* tetragonal Mo2B in I4/mcm: r²SCAN volume 12.1 Å³ per atom [experiment: volume 12.15 Å³/atom (diffraction)]